Within HISS, Al1 N2 Nb3 (#194) ((0001) plane strained biaxially by -1%) is found to have an atomic volume of 12.7 Å³ per atom. Within DFT-r2SCAN, MgCuSn (F-43m) is found to have an atomic volume of 19.6 Å³ per atom. Experiment gives it a volume of 20.09 Å³/atom (diffraction). Within r2SCAN+rVV10, Ba2SeS6 (P-1) is found to have an atomic volume of 27.6 Å³ per atom. Within AM05, In3 Ru1 (#136) is found to have an atomic volume of 22.0 Å³ per atom. Br2 Pd1 S4 Se2 (#2) was studied in r2SCAN+rVV10, where its atomic volume equals 25.3 Å³ per atom. Within DFT-HSE06, Ba1 Ga2 O4 (#4) is found to have an atomic volume of 15.9 Å³ per atom. As4 Ca1 Cu6 (#139) was studied in DFT-r2SCAN, where its atomic volume equals 16.2 Å³ per atom. α-VTeO₄ was studied in r2SCAN+D4, where its atomic volume equals 13.1 Å³ per atom. In experiments on it, the volume is 13.41 Å³/atom (diffraction). Within DFT-r2SCAN, Ag1 B1 C4 N4 (#215) is found to have an atomic volume of 18.9 Å³ per atom. Within DFT-HSE06, C1 Mn3 Zn1 (#221) is found to have an atomic volume of 13.5 Å³ per atom. Co1 Mn1 Te6 (#148) was studied in DFT-r2SCAN, where its atomic volume equals 26.3 Å³ per atom. Within r2SCAN+U, K1 Mn4 O12 P3 (#62) is found to have an atomic volume of 13.3 Å³ per atom.